crystal  symmetry  system  method  remark  result  observed
PdSi3P4  I-42m  (101) surface, ending in half a plane of Pd over P, from the bulk band edges  DFT (r2SCAN)  -  surface ionization energy 5.71 eV  -
BeMg2SSe2  Imm2  -  optPBE-vdW  doubtful: it includes the strain energy of another functional's geometry  enthalpy of formation -1.21 eV/atom  -
PtNi3Si2  P-6m2  at 3 GPa  SevenNet-0 (machine-learned potential)  -  mean atomic volume 12.0 Å^3/atom  -
full-Heusler ScNi2In  -  neutral Va_Ni defect, Ni-rich  DFT (r2SCAN)  -  unrelaxed formation energy E_f 0.48 eV; net moment change 0.0 μ_B  -
VPO4·2H2O  P21/c  -  r2SCAN+U  -  K0 71 GPa  -
RbTlCuBr6  P1  -  r2SCAN+rVV10  -  electron effective mass at 3° from the b axis 6.8 m_0; me* (4° from [001]) 31 m_0  -
C18H32CdN6O8  C2  Va_O defect, site 4c at 0.04 0.62 0.17, in equilibrium with the phases into which the crystal would decompose  r2SCAN+rVV10 with HSE06 band edges  -  formation energy E_f of the defect with charge +2 for a Fermi level at the top of the valence band -0.39 eV; formation energy E_f of the defect with charge +1 for a Fermi level at the top of the valence band 0.01 eV; formation energy E_f of the defect with charge 0 for a Fermi level at the top of the valence band 1.95 eV; formation energy E_f of the defect with charge -1 for a Fermi level at the top of the valence band 7.53 eV  -
AgBi2O6  P42/mnm  -  DFT-PBEsol  the magnetic order is undecided  largest atom-resolved magnetic moment 0.17 μ_B; saturation magnetization 0.04 T; Fermi-level spin polarization magnitude 33 %; min(E_non-FM) − EFM 2 meV per magnetic atom  -
BaSnS2  P21/c  -  r2SCAN+rVV10  -  mean atomic volume 28.8 Å^3/atom  volume 28.57 Å³/atom (diffraction)
indium oxybromide/hafnium disulfide heterobilayer  -  -  r2SCAN+rVV10 with HSE06 band edges  this method failed a lab check: barrier for holes  valence-band offset (HfS2 minus InOBr) 1.07 eV  -
Sn9W4Se4S19  P3  -  r2SCAN with spin-orbit coupling  -  r2SCAN spin splitting at the valence band maximum 421 meV; CB-edge spin splitting Δc from r2SCAN 0.000 meV; linear spin-splitting coefficient at the conduction band minimum (r2SCAN) 0.04 eV Å; Rashba character of the spin texture around the conduction band minimum in r²SCAN 0.00 %; ΔE_valley (VBM, r2SCAN) 421 meV  -
C10H18Cl3N2O5Tb  P-1  -  r2SCAN+rVV10  -  mean atomic volume 10.4 Å^3/atom  -
BAlAs2  Pmm2  +3% biaxial strain in the (001) plane  DFT-PBEsol  -  softest optical mode frequency at q = 0 (negative if unstable) 71.16 cm⁻¹  -
NaBi(SeO4)2  C2/m  -  DFT (r2SCAN)  -  calculated direct band gap with SOC 3.46 eV  -
ordered Ga1.5Al0.5O3  P21/m  -  DFT (r2SCAN)  -  calculated direct band gap 3.49 eV  Ga1.5Al0.5O3 (alloy, monoclinic beta, C2/m): band gap 5.15 eV (film, XPS energy loss onset)
BaF2 (barium difluoride)  P-62m  -  DFT (r2SCAN)  -  softest optical mode frequency at q = 0 (negative if unstable) 47.18 cm⁻¹; Tr(κL)/3 at 300 K 1.565 W m⁻¹ K⁻¹; 300 K lattice thermal conductivity (LTC) transverse to the c axis 1.493 W m⁻¹ K⁻¹; κL,c(300 K) 1.708 W m⁻¹ K⁻¹; direction-averaged lattice contribution to the thermal conductivity at 300 K with every element isotopically pure 1.566 W m⁻¹ K⁻¹  BaF2 (Fm-3m): thermal conductivity 0.109 W/(cm K) (single crystal, 305 K); BaF2 (cubic, Fm-3m): thermal conductivity 11.7 W/(m K) (286 K)
Hf2ZrS4Se2  P3m1  -  rVV10  -  mean atomic volume 23.8 Å^3/atom  -
CsSb2F7  C2/c  holes  r2SCAN + spin-orbit coupling  -  thermoelectric power (TEP) at 900 K with doping of 1e+18 per cubic centimetre 732 μV K⁻¹; thermoelectric power (TEP) at 900 K with doping of 1e+19 per cubic centimetre 534 μV K⁻¹; thermoelectric power (TEP) at 900 K with doping of 1e+20 per cubic centimetre 335 μV K⁻¹; thermoelectric power (TEP) at 900 K with doping of 1e+21 per cubic centimetre 139 μV K⁻¹  -
Zr2Rh4Pt2B  I4/mmm  -  DFT (r2SCAN)  -  reflectivity at 450 nm 57 %; reflectivity at 550 nm 51 %; reflectivity at 633 nm 51 %; reflectivity at 650 nm 52 %  -
RbBe2(BO3)F2  R-3c  -  DFT (r2SCAN)  -  Frohlich constant for electrons 3.42; electron polaron stabilization energy 196 meV; electron polaron mass 1.2 m_0; effective LO phonon energy ħω_LO 54 meV  -
interface between crystalline Nb3MoC4 and amorphous zirconia, interfacial oxygen 7 nm⁻²  -  -  r2SCAN with HSE06 band edges  a learned potential made the glass; doubtful  hole barrier height 3.561 eV  -
Cu2Ga2SeS3  C2  Dy on Cu's site  hybrid DFT (HSE06)  further charges may be stable; 4f levels left out  charge-state transition level (2+/0) referenced to the VBM 1.32 eV; charge-state transition level (2+/0) under the CBM 0.61 eV  -
B1 potassium bromide  -  -  r2SCAN+rVV10  -  first moment of the normalized potassium partial phonon density of states 115 cm⁻¹; first moment of the normalized bromine partial phonon density of states 78 cm⁻¹  -
palladium(001) deposited on rhenium diboride (10−10)  -  -  r2SCAN+rVV10  this method failed its lab check  work of separation (WoS) 4.71 J m⁻²; adhesion energy Wad (capped at twice the metal's surface energy) 4.20 J m⁻²; θc 0 deg  -